Simulation summary

| formula | symmetry | case | method | remark | result | experiment |
|---|---|---|---|---|---|---|
| tetragonal Li2BaSiTe4 | I-42m, tetragonal | - | r2SCAN | - | volume per atom 32 Å³/atom | - |
| trigonal CaIBr | P3m1, trigonal | - | PBE | - | calculated density 3.23 g/cm3; energy above the lowest-energy combination of other phases 5 meV atom⁻¹; atomization energy per atom 3.39 eV atom⁻¹ | - |
| rhombohedral CuNbN2 | R-3m, rhombohedral | - | r2SCAN | - | heat of formation -0.6 eV atom⁻¹ | - |
| triclinic SiC2F5 | P1, triclinic | - | r2SCAN+rVV10 | - | volume per atom 13 Å³/atom | - |
| tetragonal SrRh2P2 | I4/mmm, tetragonal | - | r2SCAN | - | calculated density 6.39 g/cm3; energy above the lowest-energy combination of other phases 50 meV atom⁻¹; atomization energy per atom 4.94 eV atom⁻¹; total DOS at the Fermi energy 0.58 per eV per atom | - |
| fcc Cu | - | +3% [111] uniaxial strain | PBE+D3 | - | volume per atom 12 Å³/atom | unstrained Cu (Fm-3m): volume = 11.60 Å³/atom (diffraction) |
| NaSiBO4 | I-4 | - | r2SCAN | - | heat of formation -2.7 eV atom⁻¹ | - |
| Ho9Ti6TaO28 | Cm | - | r2SCAN | - | heat of formation -3.7 eV atom⁻¹ | - |
| rhombohedral Li2Zn2Se3 | R-3m, rhombohedral | temperature: 300, bands: hse06, carriers: holes, doping: 19 | derived from HSE06+D3 and from r2SCAN's bands fitted to HSE06's (with spin-orbit coupling) | - | calculated energy gap including spin-orbit interaction 2.37 eV | - |
| melilite-type Sr2MgGe2O7 | - | - | r2SCAN | - | calculated density 4.26 g/cm3; energy above the lowest-energy combination of other phases -10 meV atom⁻¹; atomization energy per atom 5.33 eV atom⁻¹ | - |
| fluorite-type CoSi2 | Fm-3m, cubic | -1% [001] uniaxial strain | GFN1-xTB (tight binding) | - | volume per atom 14 Å³/atom | unstrained CoSi2 (Fm-3m): volume = 12.87 Å³/atom (diffraction) |
| cubic PtIn2 | Fm-3m, cubic | - | r2SCAN | - | average DOS within approximately ±0.2 eV of the Fermi level 0.363 states/eV per atom; avg. Fermi velocity vF 11.88 10⁵ m/s; direction-averaged ωp 7.988 eV; bulk resistivity × MFP, directional mean 9.470 10⁻¹⁶ Ω m² | - |
| monoclinic In5Ga3P4Sb4 | Pm, monoclinic | - | PBEsol | - | calculated band gap 0.0 eV | - |
| monoclinic MgBr2O4 | P2_1/c, monoclinic | - | r2SCAN | - | static εr 6 | - |
| elpasolite Cs2NaLaF6 | - | - | r2SCAN | - | magnetic moment 0.0 Bohr magnetons per atom | - |
| C14 ZrOs2 | - | - | PET-OMAD-S (machine-learned potential) | - | VRH shear modulus G 75.83 GPa; Hill Young's modulus EH 207.6 GPa; elastic stiffness constant C11 388.0 GPa; elastic stiffness constant C12 216.1 GPa; elastic stiffness constant C13 201.5 GPa; elastic stiffness constant C33 357.4 GPa | - |
| monoclinic K2MoSe4 | P2_1/m, monoclinic | - | r2SCAN+rVV10 | - | heat of formation -0.9 eV atom⁻¹ | - |
| tetragonal Mo2RhPt | P4mm, tetragonal | lattice parameters set to Ru2RhPt values | PBEsol | - | phonon-limited in-plane resistivity ρab at 300 K 7.801 μΩ·cm; e-ph resistivity at 300 K (I ∥ c) 16.56 μΩ·cm; total EPC strength λ 0.357; electron MFP at 300 K 11.10 nm | - |
| cubic OsBe2 | Fd-3m, cubic | - | r2SCAN | - | volume per atom 10 Å³/atom | - |
| monoclinic BP4S3I3 | P2_1/m, monoclinic | - | r2SCAN+D4 | - | calculated density 3.19 g/cm3; energy above the lowest-energy combination of other phases 58 meV atom⁻¹ | - |
| cubic Ca3PbTe4 | Pm-3m, cubic | - | PBEsol | doubtful | relative permittivity εr (electronic contribution, averaged over directions) 9.826; n_avg (long-wavelength limit, mean over directions) 3.135 | - |
| monoclinic BiWAsO6 | Pc, monoclinic | - | r2SCAN | - | calculated density 7.57 g/cm3; atomization energy per atom 5.13 eV atom⁻¹ | - |
| monoclinic BaSrSi2O6 | P2_1, monoclinic | - | r2SCAN | - | heat of formation -3.2 eV atom⁻¹ | - |
| trigonal SrCd2As2 | P-3m1, trigonal | +1% [1-100] uniaxial strain | r2SCANh | - | calculated band gap 1.2 eV | - |